PBEsol predicts that ScInAlN3 in P3m1 (+3% [0001] uniaxial strain) has a C33 of 426.4 GPa, a C44 of 91.03 GPa, a strain energy E_s of 11.71 meV per atom, a uniaxial stress σ (positive in tension) of 12.02 GPa, a VRH Poisson's ratio of 0.251 and an aggregate compressional wave velocity V_P of 7.763 km/s.

PBE+D3(BJ) gives brucite MgH2O2 in P-3m1 a C33 of 78.48 GPa, a C44 of 29.83 GPa and a VRH Poisson's ratio of 0.198. Experimentally, it has a C33 of 46.3 GPa (brucite, trigonal, single crystal, 300 K, Brillouin scattering) and a C44 of 21.7 GPa (brucite, trigonal, single crystal, 300 K, Brillouin scattering).